Simulation summary

Calculations on a P-for-B substitution in CrB-type nickel monoboride (1 in 12) with r2SCAN+rVV10 yield an energy of substitution of 1.6 eV.

With r2SCAN+U, we obtain for strontium chromium fluoride (Sr2CrF6) (P42/mnm, No. 136) a calculated E_gap of 1.7 eV.

With DFT (r2SCAN), we obtain for the Y-Pt-Ga compound YPt2Ga (P63/mmc, No. 194) a plasma energy of 5.01 eV, an RMS Fermi velocity of 6.10 ×10⁵ m/s, a ρλ of 13.2 ×10⁻¹⁶ Ω m², a minimum plasma energy ħω_p of 4.33 eV, an ωp,max of 5.32 eV and a resistivity × MFP along the best axis of 12.3 ×10⁻¹⁶ Ω m².

With DFT (PBEsol), we obtain for calcium scandium oxide (Pnma, No. 62) a calculated E_gap of 3.4 eV.

With PBEsol+DMFT, we obtain for zirconium niobium titanium germanide (ZrNbTiGe2) (Cmmm, No. 65) a maximum long-time d-shell magnetic moment in the paramagnetic phase of 0.190 μB, a maximum instantaneous local moment of a d shell of 1.743 μB and a m*/m_band of 1.121.

With DFT (r2SCAN), we obtain for Mn2Ni3Ge (R-3m) an imaginary part of the interband dielectric function at 0.5 eV of 83, an imaginary part of the interband dielectric function at 0.75 eV of 48, an imaginary part of the interband dielectric function at 1 eV of 41, an imaginary part of the interband dielectric function at 1.25 eV of 37, an imaginary part of the interband dielectric function at 1.5 eV of 29 and an imaginary part of the interband dielectric function at 2 eV of 21.

Calculations on the Pt-Au-Sn compound PtAuSn2 (Pmmn, No. 59) with DFT (r2SCAN) yield a calculated E_gap of 0.0 eV.

With DFT (r2SCAN), we obtain for indium aluminum oxide (InAlO3) (P63/mmc, No. 194) a net magnetic moment μ of 0.0 μB/atom.

Calculations on K6Pd3Br4Cl8 (Amm2, No. 38) with r2SCAN+rVV10 yield a 3p orbital population per K atom (occupied states) of 6.0, a K 3p-band center vs. VBM (occupied states) of -12.30 eV, a 4d orbital population per Pd atom (occupied states) of 8.8, a Pd 4d-band center vs. VBM (occupied states) of -1.68 eV, a 4p orbital population per Br atom (occupied states) of 5.5 and a Br 4p-band center vs. VBM (occupied states) of -1.90 eV.

With DFT (r2SCAN), we obtain for Cs2SnBrCl3I2 (Fmm2) a calculated E_gap of 1.5 eV.

Calculations on B20 PdAl (-1% biaxial strain in the (001) plane) with MS1 yield a near-Fermi-level density of states (DOS, window half-width ≈ 0.2 eV) of 0.252 states/eV per atom, a ΔE vs. the undeformed cell of 2.620 meV per atom and a mean in-plane stress σ∥ (positive = tensile) of -3.075 GPa.

With G0W0 from HSE06, we obtain for orthorhombic SrPbO3 (Pnma) (on the r2SCAN structure) a calculated smallest direct band-gap energy Eg,dir of 1.78 eV. Experimentally, it has a band gap of 1.76 eV (optical).

Calculations on molybdenum monophosphide (I41md, No. 109) with DFT (r2SCAN) yield an imaginary part of the interband dielectric function at 0.5 eV of 40, an imaginary part of the interband dielectric function at 0.75 eV of 35, an imaginary part of the interband dielectric function at 1 eV of 15, an imaginary part of the interband dielectric function at 1.25 eV of 12, an imaginary part of the interband dielectric function at 1.5 eV of 12 and an imaginary part of the interband dielectric function at 2 eV of 19.

With r2SCAN+rVV10, we obtain for the Ba-Cu compound BaCu (P63/mmc, No. 194) a mean atomic volume of 35 Å³/atom.

Calculations on CdSiN2 (I-42d, No. 122) (+2.4% biaxial strain in the (001) plane) with HLE17 (remark: doubtful) yield a hole conductivity effective mass (directional harmonic mean) of 1.538 m_0.

Calculations on Sr on Ag's site in AgCuAl2S4 (I-42m) (in the growth that favours it most) with r2SCAN with HSE06 band edges yield a formation energy (EF = Eg/2) of 2.44 eV.

With DFT (r2SCAN), we obtain for lithium rhenium oxide (Li5ReO6) (C2/m, No. 12) a nearest-neighbour Re–O distance of 1.87 Å and a nearest-neighbour Li–O distance of 2.03 Å.

With r2SCAN+U, we obtain for chromium(III) vanadate-III an AFM–PM transition temperature TN of 28 K, a magnetic ordering temperature in the mean-field approximation of 41 K, a Curie–Weiss temperature of -28 K, a magnon bandwidth W of 11 meV, a speed of the fastest magnons of 2.6 km s⁻¹ and a slowest spin-wave velocity vsw of 1.8 km s⁻¹. In experiments on it, the Néel temperature is 50 K.

Calculations on nickel tantalate (P321, No. 150) (at 600 K) with r2SCAN+U yield a κL ∥ a (within one 100 nm grain) of 2.5 W/(m·K), a phonon thermal conductivity in the b direction inside one 100 nm grain of 2.5 W/(m·K) and a κL along c in a single 100 nm grain of 3.6 W/(m·K).

With r2SCAN+rVV10, we obtain for MoB(001) on RuIn3(001) a shortest distance across the interface of 2.16 Å and an interface dipole potential of 0.73 eV.

Calculations on the (01-18) surface of delafossite CuTaN2 (R-3m) (ending in N over CuTa, from the bulk band edges) with hybrid DFT (HSE06) yield a surface electron affinity (EA) of 4.1 eV.

Calculations on LaFe2C2 (I4/mmm) (+4.5% biaxial strain in the (001) plane) with DFT (PBEsol) yield a lowest zone-center optical phonon frequency (negative if imaginary) of 99.21 cm^-1.

Calculations on the Y-Hf-Rh compound YHf4Rh5 (P4/mmm, No. 123) with DFT (r2SCAN) yield an imaginary part of the interband dielectric function at 0.5 eV of 62, an imaginary part of the interband dielectric function at 0.75 eV of 65, an imaginary part of the interband dielectric function at 1 eV of 31, an imaginary part of the interband dielectric function at 1.25 eV of 15, an imaginary part of the interband dielectric function at 1.5 eV of 13 and an imaginary part of the interband dielectric function at 2 eV of 11.

With r2SCAN+rVV10 with HSE06 band edges, we obtain for a H interstitial in NaBr·2H2O (P21/c, No. 14) (in the growth that favours it most) a formation energy (EF = Eg/2) of 1.80 eV.